Benchmark for karrooite (MgTi2O5) (Cmcm)

Formation energy. Experiment gives -2508 kJ/mol, or -3.249 eV/atom (formation enthalpy, powder, 298 K, quoted from thermochemical tables), -2509 kJ/mol, or -3.251 eV/atom (formation enthalpy, 298 K, NIST-JANAF thermochemical tables) and -2508.1 kJ/mol, or -3.2493 eV/atom (formation enthalpy, 298 K). Calculations give -3.373 eV/atom with DFT-LDA, -3.275 eV/atom with r²SCAN, -3.01 eV/atom with GGA-PBE, -3.293 eV/atom with r²SCAN+D3, -3.165 eV/atom with PBE0, -3.252 eV/atom with BLYP, -3.308 eV/atom with mBEEF, -3.318 eV/atom with r²SCAN+rVV10, -3.097 eV/atom with GGA-PBEsol, -2.848 eV/atom with revPBE, -3.147 eV/atom with HSE, -3.327 eV/atom with SCAN, -3.156 eV/atom with HSE06+D3 and -3.241 eV/atom with PET-OMATPES (a learned potential that was trained on r²SCAN), at its own relaxed structure and not DFT's.

Heat capacity at 300 K. Measurements give 146.86 J/(mol K) (heat capacity, 298 K, low-temperature calorimetry) and 147 J/(mol K) (heat capacity, 298.15 K). Calculations give 148 J/(K mol MgTi2O5) with r²SCAN and 148 J/(K mol MgTi2O5) with r²SCAN, quasi-harmonic to first order, at constant pressure, with the electrons' part, if any.

Static dielectric constant. In the lab it is 16 (pseudobrookite type, ceramic, 293 K, at 1 MHz) and 17.4 (powder, microwave dielectric measurement). Calculations give 23.4 with r²SCAN.